La2Ni3Zn2 [C2/m]
functional: r2SCAN
density of states at the Fermi energy: 0.48 per eV per atom

LaAgRb2Cl6 [#225], (110) plane strained biaxially by +1.5%
functional: PBEsol
strain energy: 0.246 meV/atom
average in-plane stress (σxx + σyy)/2 (tensile > 0): 0.231 GPa

amorphous O0.6Zn0.2Sn0.2, interstitial Na, site-averaged value, EF = Ev, μ(Na) = E(bcc Na) per atom
functional: r2SCAN
remark: the same calculation in HSE06 failed its lab check; a learned potential made the glass
formation energy for q = +1: -2.89 eV

ordered CaAuP0.5Sb0.5 [#156], at 4 gigapascals
functional: LDA
density of states within about 0.2 eV of the Fermi energy: 0.065 states/eV per atom

AgBC4N4 [P-43m]
functional: r2SCAN
elastic stiffness constant C11: 38.7 GPa
elastic stiffness constant C12: 35.4 GPa
elastic stiffness constant C44: 4.8 GPa

chalcopyrite GaAgTe2, (001) slab, terminated by half a layer of Te, with AgGa beneath, from the bulk band edges
functional: r²SCAN+rVV10
surface IP: 4.78 eV

Nd2O4 [#12]
functional: r2SCAN
remark: 4f levels left out
rate of change of the band gap with pressure: 23.1 meV/GPa
theoretical derivative of the band gap with respect to ln V: -3.25 eV
theoretical change in the smallest direct energy gap per unit volumetric strain: -2.83 eV
bulk modulus of elasticity: 141 GPa

CuO2F [#20]
functional: r²SCAN+rVV10
σ_abs/V for a small spherical nanoparticle in water at λ = 400–700 nm: 43 μm²/μm³
σ_abs/V for a small spherical nanoparticle in water at λ = 700–1350 nm: 8.6 μm²/μm³

CrKTeO6 [#149]
functional: r2SCAN
maximum spin moment within an atomic sphere: 0.94 μB

C8H22N2O20 [#2]
functional: HSE06+D3(BJ)
theoretical band-gap energy: 4.86 eV
experiment: optical gap 4.01 eV

In4GeSb2Te [#121], (001) slab, terminated by half a layer of In, with GeTe beneath, from the bulk band edges
functional: r²SCAN+rVV10
surface IP: 4.55 eV

Sc3VN4 [Cmmm]
functional: WC
density of states within about 0.2 eV of the Fermi energy: 0.383 states/eV per atom
spin polarisation of the electronic states near the Fermi level: 46.42 %
largest single-site spin moment (m_max): 0.843 μB

Zn2Ti [#164], with the lattice vectors of ScZn2
functional: vdW-DF3-opt2
density of states within about 0.2 eV of the Fermi energy: 0.701 states/eV per atom

Y2Si [#139]
functional: r2SCAN
G-modulus: 47 GPa
modulus of elasticity in tension: 115 GPa

GaInAsSb [P3m1]
functional: LAK
remark: doubtful: it includes the strain energy of another functional's geometry
enthalpy of formation: -0.33 eV per atom

GaBi [P4/nmm]
functional: sX-LDA
remark: doubtful
density of states within about 0.4 eV of the Fermi energy: 0.244 states/eV per atom

Pd4SiAs [#62]
functional: r2SCAN
Vzz(Si): 0.80 ×10²¹ V/m²
(Vxx − Vyy)/Vzz at the Si site: 0.64
Vzz(As): -6.35 ×10²¹ V/m²
(Vxx − Vyy)/Vzz at the As site: 0.68
As quadrupolar coupling magnitude: 47.8 MHz
highest zero-field quadrupole resonance frequency of the As nuclei: 25.6 MHz

Zn6K12OTe11 [#8]
functional: r²SCAN+rVV10
net spin moment: 0.00 μB/atom

(W,Ta)Ox-inserted amorphous SiO2/HfO2 (inserted cations: 75% W, 25% Ta)
functional: r2SCAN
remark: a learned potential made the glass
increase in stack thickness: 4.13 angstrom
energy relative to the crystalline oxide, normalised per cation: 0.168 eV

FeWSi [#216]
functional: PBEsol
enthalpy of formation: -0.36 eV per atom

BaZrGeO5 [C2/c], (110) surface, ending in O over Ba, from the bulk band edges
functional: r2SCAN
surface electron affinity χ: 3.10 eV

amorphous O0.6667Ti0.3333, Br substitutional on O
functional: HSE06
remark: this method missed its lab check; a learned potential made the glass; only 2 of 6 sites gave a value
standard deviation over sites of the vertical charge transition level above the VBM, charge -1 to 0: 0.14 eV

IrGaO4 [#14]
functional: r2SCAN
d ln M/d ln V: 1.78
bulk modulus of elasticity: 232 GPa

Ta6Mo5Co [Immm]
functional: r2SCAN
atomic volume: 16.3 Å³ per atom

junction between In0.3125Al0.6875As0.3125P0.375Sb0.3125 and InP grown on InP(001)
functional: HSE06 + SOC
valence band lineup (In0.3125Al0.6875As0.3125P0.375Sb0.3125 measured from InP): 0.328 eV
theoretical band gap Eg of In0.3125Al0.6875As0.3125P0.375Sb0.3125: 1.588 eV
theoretical band gap Eg of InP: 1.384 eV

ordered Mg0.125Cd0.25Zn0.625O [#156]
functional: PET-OMat-S+D3(BJ) (machine-learned potential)
atomic volume: 13.1 Å³ per atom

ordered Rb0.2Cs0.2K0.6F [#8]
functional: HSE06
theoretical band-gap energy: 7.63 eV

Au6PtSc2 [#12]
functional: r2SCAN
Vzz(Sc): 0.87 ×10²¹ V/m²
(Vxx − Vyy)/Vzz at the Sc site: 0.47
Sc quadrupolar coupling magnitude: 4.64 MHz
highest zero-field quadrupole resonance frequency of the Sc nuclei: 0.971 MHz

Ag2Ca8Si [#8]
functional: r2SCAN
enthalpy of formation: -0.18 eV per atom

SnBi3Ag3Se8 [#166], holes
functional: HSE06 + SOC
thermoelectric power (TEP) at 600 K with doping of 1e+18 per cubic centimetre: 335 uV/K
thermoelectric power (TEP) at 600 K with doping of 1e+19 per cubic centimetre: 414 uV/K
thermoelectric power (TEP) at 600 K with doping of 1e+20 per cubic centimetre: 236 uV/K
thermoelectric power (TEP) at 600 K with doping of 1e+21 per cubic centimetre: 106 uV/K

Ba2SnO8H8 [#14]
functional: r2SCAN
n(Ba 5p) per atom summed over filled states: 5.9
Ba 5p-band center vs. VBM (occupied states): -9.76 eV
n(Sn 5s) per atom summed over filled states: 0.7
Sn 5s-band center vs. VBM (occupied states): -6.50 eV
n(Sn 5p) per atom summed over filled states: 1.0
Sn 5p-band center vs. VBM (occupied states): -3.90 eV

NASICON-type RbZr2P3O12
functional: r²SCAN with HSE06 band edges
Fermi-level limit for hole doping measured upward from the top of the valence band: 0.98 eV
n-type doping limit below the CBM: 1.15 eV